## TlRh5S8 (C2/m)
r²SCAN results
cell volume per atom: 18.7 A^3/atom

## Cu2TlIn6Bi (P4mm)
r²SCAN results
density: 8.19 g cm⁻³
E_hull (compound itself excluded from the hull): 45 meV per atom
cohesive energy per atom: 2.68 eV per atom
D(E_F): 0.39 per eV per atom

## KZn(SO4)Cl (P3)
r²SCAN results
calculated electronic band gap: 5.45 eV

## Li3PS2Se2 (Fmm2)
GGA-PBE results
static dielectric constant: 10.4

## NaSbP2S6 (P2_1)
r²SCAN results
calculated electronic band gap: 2.46 eV

## rutile germanium(IV) oxide (P4_2/mnm)
PET-OMAD-S (machine-learned potential) results
elastic constant C44: 145.7 GPa
ν_VRH: 0.259
longitudinal sound speed in the polycrystalline material: 8.086 km s⁻¹
transverse elastic wave velocity in the polycrystal: 4.609 km s⁻¹
Debye temperature from elastic wave velocities: 722.2 K
experiment: C44 = 161.5 GPa (single crystal, ultrasonics), Poisson's ratio = 0.26 (tetragonal, isotropic average), longitudinal speed of sound = 8.56 km/s (rutile, 293 K, Hill average of single-crystal elastic constants, ultrasonic pulse), transverse speed of sound = 4.902 km/s (rutile, 293 K, Hill average of single-crystal elastic constants, ultrasonic pulse), Debye temperature = 870 K (tetragonal)

## NaCl-type sodium bromide
GGA-PBEsol results
calculated electronic band gap: 4.06 eV
experiment: band gap = 7.5 eV (NaCl structure, approximate value)

## zinc-blende CdTe (F-43m), -3% uniaxial strain along [111], other dimensions held
Stillinger-Weber (force field) results
strain energy: 5.115 meV per atom
σ (uniaxial, tension positive): -1.604 GPa